| Element | Ionization energy (eV) |
|---|---|
| niobium | 6.76 |
| scandium | 6.56 |
| neodymium | 5.53 |
| carbon | 11.26 |